Computed values

L12 ZrRh3 [Pm-3m] by PBEsol+DMFT → Sommerfeld coefficient γ 8.904 mJ/(mol K²)
Ta2Nb2Ru [I4/mmm, tetragonal] by PBEsol+DMFT → Sommerfeld coefficient γ 7.875 mJ/(mol K²)
CH8BeF4LiNO [P2_1/c, monoclinic] by r2SCAN+rVV10 → heat capacity Cv at 50 K 44 J/(mol K), heat capacity Cv at 100 K 99 J/(mol K), heat capacity Cv at 200 K 162 J/(mol K), heat capacity Cv at 298 K 204 J/(mol K), heat capacity Cv at 600 K 282 J/(mol K), heat capacity Cv at 1000 K 335 J/(mol K)
ScOCl [Pmmn, orthorhombic] by r2SCAN+rVV10 → heat capacity Cv at 50 K 11.4 J/(mol K), heat capacity Cv at 100 K 27.6 J/(mol K), heat capacity Cv at 200 K 50.7 J/(mol K), heat capacity Cv at 298 K 61.2 J/(mol K), heat capacity Cv at 600 K 70.8 J/(mol K), heat capacity Cv at 1000 K 73.2 J/(mol K)
chalcopyrite ZnSnAs2 by r2SCAN+rVV10 → V(300 K) 25.14 Å^3/atom, density at 300 K 5.51 g/cm3, static-lattice bulk modulus 65 GPa, bulk modulus of elasticity at 0 K 64 GPa, bulk modulus of elasticity at 300 K 63 GPa, isobaric heat capacity at 300 K 94.8 J/(mol K) [experimental value: volume = 25.04 Å³/atom (diffraction), density = 5.53 g/cm³ (chalcopyrite, pycnometric), heat capacity = 96.4 J/(mol K)]
SrSnO2 [Pbca] by PET-MAD, harmonic, on a structure that the potential relaxed and DFT didn't → upper edge divided by lower edge of the lowest-frequency gap in the phonon spectrum computed with a machine-learning force field (1 without a gap) 1.03, ZPE (MLIP) 47.3 meV per atom, harmonic lattice entropy at 298 K from ML force field phonons 114.8 J/(mol K)
Au7In3 crystal by DFT-r2SCAN → relative volume change upon formation from the pure elements -4.80 %, formation enthalpy -164 kJ/mol, energy with respect to the most stable combination of other phases -3.4 kJ/mol, elastic modulus (E) 64.8 GPa, bulk modulus (K) 113 GPa, shear modulus 23 GPa
SrSc2SiO6 [Pnma, orthorhombic] by PET-MAD, harmonic, at constant volume, on a structure that the potential relaxed and DFT didn't → constant-volume heat capacity CV at 298 K (MLIP, harmonic approximation) 182 J/(mol K)
NbPt2S6 [C2/m, monoclinic] by PBEsol+DMFT → Sommerfeld coefficient γ 14.877 mJ/(mol K²)
Y2Ni [Pnma, orthorhombic] by DFT-r2SCAN → ΔE_hull 26 meV per atom, cohesion energy 4.53 eV/atom, electronic density of states at the Fermi level N(EF) 1.07 per eV per atom, γ_bare 7.56 mJ/(mol K²), mass density 5.54 g/cm3
BaYAgS3 [Cmcm, orthorhombic] by DFT-r2SCAN → lowest optical-branch frequency at the BZ center (negative for an imaginary mode) 53.58 1/cm, linear CTE α_avg (300 K) 15.81 ppm/K, macroscopic Grüneisen parameter at 300 K 1.626, Cp(300 K) 144.18 J/(mol K), S(298.15 K) 216.36 J/(mol K)
D022 TiAl3 [I4/mmm, tetragonal] by a learned potential, quasi-harmonic to first order, at constant pressure, on a structure that the potential relaxed and DFT didn't → constant-pressure heat capacity at 300 K from a machine-learning potential 89.2 J/(mol K) [experimental value: heat capacity = 98.38 J/(mol K) (298 K)]